Formula & Symmetry & System & Functional & Remark & Result & experiment \\
\hline
tetragonal Ni4CuAl5(110) surface & P4/mmm, tetragonal & 8.2 Å slab & BEEF-vdW & doubtful: it includes the strain energy of another functional's geometry & surface energy 1.53 J/m2 & - \\
orthorhombic TiHfCN & Pmm2, orthorhombic & - & TM & - & V/N 11.3 Å^3/atom & - \\
trigonal Sn2GePb5 & P3m1, trigonal & - & DFT-r2SCAN & - & near-Fermi-level density of states (DOS, window half-width ≈ 0.2 eV) 0.207 states/eV per atom & - \\
cubic Sr2AuAs & Fm-3m, cubic & - & DFT-PBEsol & - & lowest q = 0 optical phonon frequency ν_opt (minus sign if imaginary) 64.06 1/cm & - \\
rhombohedral silver hexafluoroarsenate(V) & R-3, rhombohedral & free holes & r²SCAN+SOC & The holes are so heavy that they may hop rather than move in bands, which the calculation assumes & highest power factor normalised by the relaxation time at 300 K 5.6 ×10¹⁰ W/(m K² s); highest power factor normalised by the relaxation time at 600 K 3.5 ×10¹⁰ W/(m K² s); highest power factor normalised by the relaxation time at 900 K 2.4 ×10¹⁰ W/(m K² s) & - \\
orthorhombic Y4C2P & Cmcm, orthorhombic & - & DFT-r2SCAN & - & elastic constant C44 55.0 GPa; elastic constant C55 68.3 GPa; elastic constant C66 82.1 GPa & - \\
monoclinic SrVO3 & P21/m, monoclinic & 300 K & r²SCAN+U & - & median group velocity of heat-carrying phonons along the direction of lowest thermal conductivity 2.3 km s⁻¹; median lifetime of phonons carrying heat along the worst-conducting direction 19 ps & - \\
hexagonal ScCo2 & P63/mmc, hexagonal & - & DFT-r2SCAN & - & V/N 13.8 Å^3/atom & ScCo2 (Fd-3m): volume 13.63 Å³/atom (diffraction) \\